DFT results

Crystal, Space group, Case, Method, Remark, Result, measured
rock-salt niobium monocarbide, Fm-3m, -, GGA-PBE, -, volume 11.3 Å³ per atom, volume 11.16 Å³/atom (diffraction)
GaSi3P, R3m, -, r²SCAN, -, net moment 0.00 μB per atom, -
hcp magnesium metal, -, ε_biax = +1.5% in the (0001) plane, r²SCAN, -, lowest optical phonon at the zone centre (negative if imaginary) 136.3 cm⁻¹; resistivity from phonons at 300 K (in the basal plane) 4.519 μΩ cm; resistivity from phonons at 300 K (along c) 4.168 μΩ cm; electron-phonon coupling constant λ 0.243; electrons' mean free path at 300 K 25.62 nm, "unstrained Mg (P63/mmc): resistivity 3.94 μΩ cm (single crystal, along c, 300 K), electron–phonon coupling constant 0.35; unstrained Mg (hcp, P63/mmc): resistivity 4.5 μΩ cm (in the basal plane, 293 K)"
cubic boron nitride, -, 4 GPa, GGA-PBEsol, -, calculated band gap 4.36 eV, "BN (cubic (zincblende), F-43m) at ambient pressure: band gap 6.0 eV (indirect)"
HgSbO3, P-31m, -, r²SCAN, -, "hole mass in the heaviest direction 1.67 mₑ; holes' distance to the next band at their edge 1.21 eV; electrons' least distance to the next band, among the states near their edge 3.84 eV; holes' least distance to the next band, among the states near their edge 1.07 eV", -
Na2Au8InAl7, C2, -, r²SCAN, -, net moment 0.00 μB per atom, -
KMg3Pt2, P6/mmm, -, r²SCAN+rVV10, -, volume 23.0 Å³ per atom, -
inverse perovskite Sc3InN, -, -, GGA-PBEsol, without LO-TO splitting, top optical phonon 489 cm⁻¹, -
Nb2Te2ICl5, P2, -, r²SCAN+D4, -, density 4.15 g/cm³; energy above competing phases 33 meV/atom, -
Li9Ge2, C2/m, -, r²SCAN, -, density 2.00 g/cm³; energy above competing phases 20 meV/atom; cohesive energy 2.28 eV/atom; states at Fermi level 0.11 per eV per atom, -
PbCrO(BO3), Pnma, -, r²SCAN, -, calculated band gap 2.19 eV, -
NbCrB4, P6/mmm, "double counting: fixed, kelvin: 600", PBEsol+DMFT at 600 K with a fixed double counting, -, "magnetic ions' share of the states at the poorer edge of the gap by DMFT, taken as 0 if there is no gap or a wide band sets it 0.0 %", -
magnesium antimonide, P-3m1, uniaxially strained by -1% along [11-20], GGA-PBEsol, -, "energy relative to the unstrained cell 0.433 meV/atom; uniaxial stress, positive in tension -0.534 GPa", -
LaAgTa2O7, I-4m2, -, DD-r²SCANH with spin-orbit coupling, -, excess of the least direct gap over the band gap by DD-r2SCANH 0.00 eV, -
CeYSc2O6, Pmn2_1, -, r²SCAN, -, energy of formation -3.82 eV per atom, -
Pd2InSb, Fm-3m, -, r²SCAN, -, density 10.10 g/cm³; cohesive energy 3.60 eV/atom; states at Fermi level 0.41 per eV per atom, -
Ge2Si, P3m1, -, GGA-PBE, doubtful: it includes the strain energy of another functional's geometry, energy of formation 0.03 eV per atom, -
CrVF6, R-3, -, r²SCAN, -, net moment 0.62 μB per atom, -
KScO2, R-3m, -, HSE, -, calculated band gap 5.37 eV, -
KCu2S2, I4/mmm, -, r²SCAN, -, energy of formation -0.70 eV per atom, -
K2Pt4Si, I-4m2, -, r²SCAN, -, density 8.63 g/cm³; cohesive energy 4.47 eV/atom; states at Fermi level 0.24 per eV per atom, -
(100) ordered Ca0.5Sr0.5O2 surface, I422, 4.9 Å slab, PBE0@PBE, -, surface ionization energy 5.75 eV, -
Ba2TiPoO6, R-3, -, DD-RSH-CAM with spin-orbit coupling, -, calculated excess of the least direct gap over the band gap by DD-RSH-CAM 0.00 eV, -
ordered Ge0.8Si1.2P, F-43m, -, "a learned potential, which relaxed it where DFT didn't", -, "volume, as a learned potential alone relaxes it 19.92 Å³ per atom; formation energy, as a learned potential alone relaxes it -0.021 eV per atom; energy above rivals, as a learned potential alone relaxes it 91 meV per atom", -
Li-doped CuGaSe2 (10^19 cm⁻³) grown at 350 °C with an anion share of 1 and a Cu share of 1, -, -, VASP (PBEsol with hybrid band edges), -, log10 of the holes per cm³ 16.41; log10 of the compensating charge per cm³ 18.75; supersaturation -0.329 eV, -
rock-salt strontium sulphide, Fm-3m, ε_biax = +3% in the (111) plane, GW (G₀W₀@PBE), -, calculated band gap 3.90 eV, "unstrained SrS (rock salt, Fm-3m): band gap 4.3 eV (indirect)"
WMoSe4, P-6m2, +0.75% biaxial strain in the (0001) plane, B3PW91, -, calculated smallest direct gap 2.227 eV, "unstrained WMoSe4 (alloy, P63/mmc): smallest direct gap 1.6 eV (80 K, reflectance)"
Ba3Al2Si2, Immm, -, SCAN, -, density of states within about 0.2 eV of the Fermi level 0.409 states/eV per atom, -
MnBiS2Cl, C2/m, ε_biax = +3% in the (001) plane, GGA-PBEsol, -, "hole mass (harmonic mean over directions) 0.525 m_e; largest spin moment on one atom 4.262 μB; energy relative to the unstrained cell 9.658 meV/atom; mean in-plane stress, positive in tension 2.447 GPa", -
NaAsCO, R3m, -, GGA-PBE, doubtful: it relaxed to a cell whose proportions differ from the given one's by over 8%, energy of formation -0.41 eV per atom, -
cesium tin triiodide, P4/mbm, -, HSE, -, calculated least direct gap 0.72 eV, -
In2ZrOF4, Pnma, -, HSE, -, calculated least direct gap 2.89 eV, -